First-principles data

Q: What does r²SCANh give for Sr16Ca7HfGeW7O48 (space group P1)?
A: The cell volume per atom is 13.8 Å³/atom.

Q: What does OFR2 give for TiCoSi (space group P-62m)?
A: The cell volume per atom is 12.6 Å³/atom.

Q: What does DFT (PBEsol) give for Y2Co2In (space group Immm)?
A: The cell volume per atom is 19.1 Å³/atom.

Task: estimate the DFT (r2SCAN) result for Ga7NAs6 (space group R3m).
Answer: cell volume per atom 21.1 Å³/atom

Q: What does r²SCAN+U give for LiFe(SO4)2 (space group P21)?
A: The cell volume per atom is 11.3 Å³/atom.

Task: estimate the B3LYP result for CrB-type ZrPd.
Answer: cell volume per atom 19.6 Å³/atom

Measurements on LiH (Fm-3m) find a volume of 8.45 Å³/atom (diffraction).
Task: estimate the DFT (LDA) result for LiH (space group R3m).
Answer: cell volume per atom 7.8 Å³/atom

Q: What does DFT (r2SCAN) give for Cs3Al3OSe4S (space group P-1)?
A: The cell volume per atom is 33.0 Å³/atom.

Q: What does r²SCAN+rVV10 give for C7H10F6O3 (space group P21)?
A: The cell volume per atom is 9.0 Å³/atom.

Task: estimate the vdW-DF2 result for B4N3P (space group Cm) (-1.5% biaxial strain in the (001) plane).
Answer: cell volume per atom 7.4 Å³/atom

Q: What does hybrid DFT (HSE06) give for BaSr5SSe3Te2 (space group Cm)?
A: The cell volume per atom is 33.4 Å³/atom.

Task: estimate the PET-OMat-S (machine-learned potential) result for Na8Se3S (space group Pm-3m).
Answer: cell volume per atom 25.9 Å³/atom

As measured, KZnP (P63/mmc) has a volume of 24.48 Å³/atom (diffraction).
Task: estimate the DFT (r2SCAN) result for KZnP (space group P63/mmc).
Answer: cell volume per atom 24.2 Å³/atom

Q: What does r²SCAN+D4 give for NiAs-type ScTe?
A: The cell volume per atom is 25.4 Å³/atom.

Q: What does DFT (r2SCAN) give for Ba2Ca2Zn3As3F5 (space group P4/nmm)?
A: The cell volume per atom is 18.7 Å³/atom.

Q: What does DFT (r2SCAN) give for PdPtS2 (space group Pmmm)?
A: The cell volume per atom is 18.8 Å³/atom.

Task: estimate the DFT (r2SCAN) result for Y2NiGe (space group P21/m).
Answer: cell volume per atom 21.7 Å³/atom

Q: What does DFT (r2SCAN) give for Bi2SbSe5 (space group C2/m)?
A: The cell volume per atom is 32.0 Å³/atom.

Task: estimate the r²SCAN+U result for Np2PuF11 (space group Ibam).
Answer: cell volume per atom 17.8 Å³/atom

Task: estimate the hybrid DFT (HSE06) result for Ag2Al2SeS3 (space group C2).
Answer: cell volume per atom 22.2 Å³/atom

Task: estimate the r²SCAN+rVV10 result for LaEu2SnN (space group P4/mmm).
Answer: cell volume per atom 25.6 Å³/atom

Experiment gives MnC6O2N10H8 (Aea2) a volume of 9.71 Å³/atom (113 K, diffraction).
Q: What does r²SCAN+rVV10 give for MnC6O2N10H8 (space group Aea2)?
A: The cell volume per atom is 9.4 Å³/atom.

Task: estimate the DFT (PBEsol) result for Hf2Mo (space group Cmcm) (-1% uniaxial strain along [010]).
Answer: cell volume per atom 19.1 Å³/atom

Task: estimate the hybrid DFT (HSE06) result for PbCd2ZnSe4 (space group Pm) (-1.2% biaxial strain in the (001) plane).
Answer: cell volume per atom 28.5 Å³/atom

Measurements on Ta2O5 (Pmmm) find a volume of 12.73 Å³/atom (diffraction).
Q: What does r²SCAN+rVV10 give for Ta2O5 (space group C2/m)?
A: The cell volume per atom is 13.7 Å³/atom.

Experiment gives Ga2TeSe2 (I41md) a volume of 28.26 Å³/atom (diffraction).
Task: estimate the r²SCAN+rVV10 result for Ga2TeSe2 (space group I41md).
Answer: cell volume per atom 28.3 Å³/atom

Task: estimate the DFT (r2SCAN) result for Mg4In3 (space group P63/m).
Answer: cell volume per atom 23.0 Å³/atom

Task: estimate the PET-MAD-S 1.6 (machine-learned potential) result for Cs2K2BeSb2 (space group R-3m).
Answer: cell volume per atom 45.8 Å³/atom

Q: What does r²SCAN+rVV10 give for TlCdPuCl6 (space group P-31c)?
A: The cell volume per atom is 31.0 Å³/atom.

Task: estimate the r²SCAN+D3(BJ) result for HfZrTiS2Se4 (space group P-1).
Answer: cell volume per atom 23.3 Å³/atom

Q: What does r²SCAN+rVV10 give for Zr2VTe6 (space group C2/m)?
A: The cell volume per atom is 29.3 Å³/atom.

Task: estimate the DFT (r2SCAN) result for Al2BN3 (space group Cmc21).
Answer: cell volume per atom 8.7 Å³/atom